Calculated properties

Task: estimate the r2SCAN meta-GGA result for hexagonal YGa<sub>2</sub> (P6/mmm, #191).
Answer: constant-volume heat capacity at 50 K 27.0 J/(mol K), constant-volume heat capacity at 100 K 51.6 J/(mol K), constant-volume heat capacity at 200 K 67.2 J/(mol K), constant-volume heat capacity at 298 K 71.1 J/(mol K), constant-volume heat capacity at 600 K 73.8 J/(mol K) and constant-volume heat capacity at 1000 K 74.4 J/(mol K)

Task: estimate the r2SCAN+rVV10, harmonic result for rhombohedral Sb<sub>2</sub>Te<sub>2</sub>S (R-3m, #166).
Answer: upper-to-lower edge frequency ratio of the lowest phonon band gap (r2SCAN, 1 if no gap) 1, r2SCAN ZPE 19.7 meV/atom and r²SCAN-calculated S<sub>vib</sub> at 298 K 225.0 J/(mol K)
Experimentally, Sb2Te2S (R-3m) has a standard entropy of 200.2 J/(mol K) (298 K, EMF of concentration cells).